| Formula | Symmetry | Case | Functional | Remark | Result | experiment |
|---|---|---|---|---|---|---|
| rhombohedral Mn3NaI8 | R-3m | - | r2SCAN+U+rVV10 | - | plasma frequency 0.96 eV; RMS Fermi velocity 1.28 ×10⁵ m/s; ρ·λ 76.7 ×10⁻¹⁶ Ω m²; smallest principal plasma frequency 0.94 eV; maximum plasma frequency 0.98 eV; best-axis ρλ 72.2 ×10⁻¹⁶ Ω m² | - |
| Zr5Si3(10-10) [P6_3/mcm]/CoGe2(201) [Cmce] interface | - | - | r2SCAN+rVV10 | - | work of separation 3.52 J m-2; shortest interfacial contact distance 2.44 Å; contact potential difference V_CPD -1.18 eV | - |
| orthorhombic Ru2Ta3 | Cmmm | - | r²SCAN | - | crystallographic density D_x 15.36 g/cm^3; E_hull (compound itself excluded from the hull) 47 meV atom⁻¹; cohesive energy E_c 7.63 eV/atom; density of states at the Fermi level 0.73 per eV per atom | - |
| amorphous Si65Y27Al8 oxynitride with 20% N | - | - | r2SCAN+rVV10 | a learned potential made the glass | vibrational specific heat (harmonic, T = 500 K) 0.767 J/g·K; vibrational specific heat (harmonic, T = 600 K) 0.811 J/g·K | - |
| Hf2Zn2In | Cmmm | - | r²SCAN | - | PDOS(E_F) of hafnium 5d orbitals per eV per atom of Hf 0.72; PDOS(E_F) of zinc 3d orbitals per eV per atom of Zn 0.016; PDOS(E_F) of indium 5s orbitals per eV per atom of In 0.010; PDOS(E_F) of indium 5p orbitals per eV per atom of In 0.18 | - |
| monoclinic GaCuTe4Cl4 | P2_1/c | - | r2SCAN+rVV10 shifted to the HSE06 gap | - | calculated blueshift of the absorption onset from the bandgap 0.35 eV; direct absorption onset at α = 10 μm⁻¹ 1.84 eV; theoretical maximum power conversion efficiency of a 0.5 μm thick solar cell from direct absorption 20.8 % | - |
| SrFe2HfO6 | P-6m2 | - | LDA | - | DOS near E_F (about ±0.2 eV) 0.754 states/eV per atom; spin polarization P close to the Fermi level -86.11 %; largest atomic spin magnetic moment 3.990 μB | - |
| monoclinic Ni5V2O12H4 | C2/m | - | r2SCAN+U shifted to the HSE06 gap | - | refractive index n along [010] at λ = 589 nm 2.11; principal refractive index at 589 nm (10° from a) 2.11; n(589 nm) nearly ⊥ ab 2.13 | - |
| monoclinic C13H14O5 | P2_1 | - | r2SCAN+rVV10 | - | 44 component of the elastic stiffness tensor in Voigt notation 10.6 GPa; 55 component of the elastic stiffness tensor in Voigt notation 5.2 GPa; 66 component of the elastic stiffness tensor in Voigt notation 7.0 GPa; 15 component of the elastic stiffness tensor in Voigt notation 3.4 GPa; 25 component of the elastic stiffness tensor in Voigt notation -2.2 GPa; 35 component of the elastic stiffness tensor in Voigt notation -1.2 GPa | - |
| Zr3GaO | Cmcm | - | r²SCAN | - | compression modulus 153 GPa | - |
| monoclinic RhAsS4 | C2/m | - | HSE06 with spin–orbit coupling | - | undoped Seebeck coefficient α at 900 K (scattering rate ∝ DOS) -326 uV/K | - |
| Co3Rh3Pt2 | Pmmm | - | r²SCAN | - | 3d-projected electron count per Co site in the occupied bands 7.6; centre of gravity of the occupied Co 3d states with respect to the Fermi energy -2.84 eV; 4d-projected electron count per Rh site in the occupied bands 8.3; centre of gravity of the occupied Rh 4d states with respect to the Fermi energy -2.90 eV; 5d-projected electron count per Pt site in the occupied bands 9.0; centre of gravity of the occupied Pt 5d states with respect to the Fermi energy -3.76 eV | - |
| LaHfAlON glass (23.4 at.% La, 10.4 at.% Hf, 9.5 at.% Al, 29.5 at.% O and 27.2 at.% N) | - | - | r2SCAN+rVV10 | a learned potential made the glass | mass density ρ_m 6.64 g/cm^3 | - |
| cubic SrSnO3 | Pm-3m | (100) surface, ending in SnO2 over SrO and, on the other side, ending in SrO over SnO2 | r²SCAN | - | γ_avg 1.25 J m-2; E_CBM − E_SS (lowest unoccupied surface state) 1.16 eV; azimuthally averaged mean surface stress (tensile > 0) 1.9 N/m | - |
| trigonal CdCaSrBr6 | P-31c | - | r2SCAN+rVV10 | - | atomic volume 32.6 Å³ per atom | - |
| orthorhombic FeZnCu4Ge2S8 | Amm2 | at 300 kelvin | r²SCAN | - | 50% thermal conductivity accumulation frequency at 100 nm grain size 55 1/cm; 90% thermal conductivity accumulation frequency at 100 nm grain size 113 1/cm | - |
| rhombohedral ordered Bi2Se0.5Te2.5 | R-3m | uniaxially strained by +1.6% along [1-100], zero transverse strain | GFN1-xTB (tight binding) | - | strain energy per atom 1.933 meV atom⁻¹; axial stress under uniaxial loading (tensile positive) 1.246 GPa | - |
| orthorhombic RhMg2 | Cmcm | - | r²SCAN | - | Im ε_inter at ħω = 0.5 eV 20; Im ε_inter at ħω = 0.75 eV 22; Im ε_inter at ħω = 1 eV 35; Im ε_inter at ħω = 1.25 eV 31; Im ε_inter at ħω = 1.5 eV 27; Im ε_inter at ħω = 2 eV 15 | - |
| orthorhombic Sn3In3Mg2 | Pmmm | - | r²SCAN | - | DOS at the Fermi level (SOC included) 0.41 per eV per atom | - |
| hexagonal lanthanum fluorocarbonate | P-62m | - | r²SCAN | signs depend on the cell's orientation | electronic EO coefficient r11^el -0.41 pm/V | - |
| rhombohedral BaTl2Te2 | R-3m | - | r2SCAN+rVV10 | - | 6s-projected electron count per Tl site in the occupied bands 1.7; occupied Tl 6s band center relative to the valence band maximum -5.19 eV; 6p-projected electron count per Tl site in the occupied bands 1.3; 5p-projected electron count per Ba site in the occupied bands 6.0; occupied Ba 5p band center relative to the valence band maximum -13.33 eV; 5s-projected electron count per Te site in the occupied bands 1.8 | - |
| diaspore (aluminium oxyhydroxide) | - | - | MS2 | - | rigidity modulus μ of the isotropic aggregate 117 GPa; isotropic Young's modulus 280 GPa; polycrystalline Poisson's ratio ν 0.199; C11 332 GPa; C12 96.6 GPa; C13 76.9 GPa | shear modulus = 117.2 GPa (by Brillouin spectroscopy, on a single crystal) |
| tetragonal Al2InPdBa | I4mm | - | HSE06 | - | calculated energy gap 0.00 eV | - |
| Mo2GeN | P63/mmc | - | TM | - | ΔH_f -0.16 eV/atom | - |